Calculated properties

- monoclinic K2CeO3 in No. 12: r²SCAN shifted to the HSE06 gap absorption threshold for vertical transitions at α = 1 μm⁻¹ 4.39 eV, computed absorption onset relative to the band gap 0.20 eV, absorption threshold for vertical transitions at α = 10 μm⁻¹ 4.52 eV, linear absorption coefficient (direct transitions, 589 nm) 0.00 per μm, theoretical maximum power conversion efficiency of a 0.5 μm thick solar cell from direct absorption 0.0 %
- GeAsSe in Pnna, +3% biaxial strain in the (001) plane: r²SCAN+D3(BJ) cell volume per atom 26 Å³ per atom [measured: unstrained GeAsSe (Pnna): volume 24.94 Å³/atom (diffraction)]
- Cs2AgSbCl6 double perovskite in No. 225, geometry optimized at the r²SCAN+rVV10 level: r²SCAN0 computed smallest direct gap 4.16 eV
- triclinic La3Ag3In in No. 2: r²SCAN+SOC (remark: doubtful: it includes the strain energy of another functional's geometry) formation enthalpy -0.3 eV atom⁻¹
- P63mc AlN(0001)A on P63/mmc MoTe2(0001): r²SCAN+rVV10 closest atomic contact across the interface 3.11 Å
- TlAcW2O8 in C2/c: r2SCAN meta-GGA conduction-band effective mass at 9° from the normal to the (001) plane 1.2 m0, effective electron mass at 9° to the a direction 2.0 m0, effective mass of electrons along the crystallographic b axis 2.5 m0
- RuP2 (101)/ZnTe (100) interface: r²SCAN+rVV10 interface separation energy 1.24 J/m2, closest atomic contact across the interface 2.29 Å, dipole potential step across the interface 0.31 eV
- orthorhombic Co3Ga2Ge2 in No. 71: DFT-LDA density of electronic states g(E) within roughly 0.4 eV on either side of the Fermi level 0.578 states/eV per atom
- trigonal Ca2RuC18H18Br6 in No. 147: r²SCAN+rVV10 formation enthalpy -0.4 eV atom⁻¹
- orthorhombic LiNi3Si in No. 63: r2SCAN meta-GGA ω_p 4.54 eV, square root of the mean-square Fermi velocity 3.52 ×10⁵ m/s, λ × ρ_0 10.2 ×10⁻¹⁶ Ω m², minimum plasma frequency 4.27 eV, Drude plasma energy (maximum over directions) 4.85 eV, ρ × λ (best axis) 8.47 ×10⁻¹⁶ Ω m²
- Li2Cd3Br8 in C2/m: r²SCAN+rVV10 m_e* (DOS) 0.32 m0, N_c at 300 K 4.6e+18 cm⁻³, energy separation between the two lowest conduction bands 0.66 eV, effective mass of holes 1.9 m0, hole DOS mass m_dh 5.2 m0, N_V (300 K) 2.9e+20 cm⁻³
- monoclinic Tl2Cu2PuTe4 in No. 12: r²SCAN+rVV10 Pu-projected spin moment magnitude from a calculation with spin-orbit coupling 4.52 μ_B